Computed values

YAgO₂ (R3̄m) / r²SCAN / density 5.76 g/cm³ / energy above competing phases -6 meV/atom / cohesive energy 5.65 eV/atom
Hg₃WN₄ (I4̄2m) / r²SCAN / density 10.90 g/cm³ / mean distance to the nearest neighbour 2.036 Å / lattice constant a 5.076 Å / lattice constant c 9.952 Å / mean distance from the Hg site to its 4 nearest neighbours 2.305 Å
a-Si–Mg–O–N (38.8 at.% Si, 2.5 at.% Mg, 15.8 at.% O and 42.9 at.% N) / r²SCAN+rVV10 (remark: a learned potential made the glass) / density 2.871 g/cm³ / Young's modulus 195.871 GPa / mean coordination of the cations 4.044 / mean bond length 1.742 Å / formation energy -1.513 eV/atom
In₂N (R3m) / r²SCAN / density 6.96 g/cm³ / cohesive energy 3.23 eV/atom / states at Fermi level 0.13 per eV per atom
Ag2MoO5 (C2/c) / r²SCAN+U / density 5.83 g/cm³ / energy above competing phases 77 meV/atom
HfGe11S24 (P2) / r²SCAN+rVV10 / density 3.39 g/cm³ / energy above competing phases 41 meV/atom / cohesive energy 3.95 eV/atom
ilmenite zinc metastannate / HSE06 / density 6.749 g/cm³ / mean distance to the nearest neighbour 2.033 Å / lattice constant a 5.293 Å / lattice constant c 14.12 Å / mean distance from the Zn site to its 6 nearest neighbours 2.172 Å [observed: a = 5.284, c = 14.091 Å (ilmenite, powder X-ray diffraction)]
Mo₂SiO₇ (P2) / r²SCAN+rVV10 / density 4.44 g/cm³ / energy above competing phases 39 meV/atom / cohesive energy 6.05 eV/atom / states at Fermi level 0.23 per eV per atom
a-Ti–Hf–Zr–Si–O (18 at.% Ti, 8 at.% Hf, 5.7 at.% Zr, 1.7 at.% Si and 66.7 at.% O) / r²SCAN+rVV10 (remark: a learned potential made the glass) / density 5.516 g/cm³ / Young's modulus 131 GPa / mean coordination of the cations 5.91 / mean bond length 2.009 Å / formation energy -3.44 eV/atom
a-GeTeS (atomic ratio Ge:Te:S = 15:35:50) / r²SCAN+rVV10 (remark: a learned potential made the glass) / density 3.94 g/cm³
CaRhAl (Pnma) / r²SCAN / density 4.87 g/cm³ / energy above competing phases 73 meV/atom / cohesive energy 4.41 eV/atom / states at Fermi level 0.48 per eV per atom
PdIn₂SiSe₆ (P1̄) / r²SCAN+rVV10 / density 5.17 g/cm³ / energy above competing phases 23 meV/atom / cohesive energy 3.62 eV/atom
InSnO3 (P-31m) / r²SCAN / density 5.45 g/cm³ / energy above competing phases 175 meV/atom / cohesive energy 4.40 eV/atom
FeP metallic glass (atomic ratio Fe:P = 88:12) / r²SCAN (remark: a learned potential made the glass; some cells are partly ordered) / density 7.29 g/cm³
BaSiF6 (R-3m) / r²SCAN / density 4.443 g/cm³ / mean distance to the nearest neighbour 1.832 Å / lattice constant a 7.199 Å / lattice constant c 6.980 Å / mean distance from the Si site to its 6 nearest neighbours 1.695 Å [observed: density = 4.279 g/cm³ (288 K), a = 7.189, c = 7.015 Å (diffraction)]
CaCoCrVSe6 (P1) / r²SCAN / density 5.24 g/cm³ / energy above competing phases 87 meV/atom / cohesive energy 3.96 eV/atom / states at Fermi level 0.30 per eV per atom